Simulation summary

We ran PBEsol+D3 on Al2Ge2O7 [C2/c] and found that its calculated smallest direct gap is 3.515 eV. When unstrained Zn3V2O8 (Cmce) is measured, the band gap is 2.96 eV (powder, UV-vis absorption edge with integrating sphere). We ran RS-DDH on trizinc divanadate [R-3m] (-1% biaxial strain parallel to (0001)) and found that its calculated smallest direct gap is 5.218 eV.